Calculated properties

Compound, Space group, System, experimental value, Functional, "Magnetic ions' share of the states at the poorer edge of the gap by DMFT, taken as 0 if there is no gap or a wide band sets it [%]", Electronic heat capacity coefficient by DMFT [mJ/(mol K²)]
Lu2Rh2O7, "Fd-3m, No. 227", "double counting: following, kelvin: 600", -, PBEsol+DMFT at 600 K, 0.0, 85
Ti5Sn2Si, "I4/mcm, No. 140", "double counting: fixed, kelvin: 600", -, PBEsol+DMFT at 600 K with a fixed double counting, 0.0, 16.8
TiSBr, "P2_1/m, No. 11", "double counting: following, kelvin: 600", -, PBEsol+DMFT at 600 K, 0.0, 5.7
Ni2VS4, C2/m, "double counting: fixed, kelvin: 600", -, PBEsol+DMFT at 600 K with a fixed double counting, 0.0, 21.0
Na2TcO4, "Fd-3m, No. 227", "double counting: following, kelvin: 600", -, PBEsol+DMFT at 600 K, 0.0, 36.4
LaCu3V4O12, "Im-3, No. 204", "double counting: following, kelvin: 600", -, PBEsol+DMFT at 600 K, 0.0, 26
ThCr2Si2-type KNi2Se2, -, "double counting: fixed, kelvin: 600", "KNi2Se2 (I4/mmm): Sommerfeld coefficient 44 mJ/(mol K²) (with a mass enhanced only at low temperatures, from 2 to 10 K, by heat capacity, on a powder)", PBEsol+DMFT at 600 K with a fixed double counting, 0.0, 27.0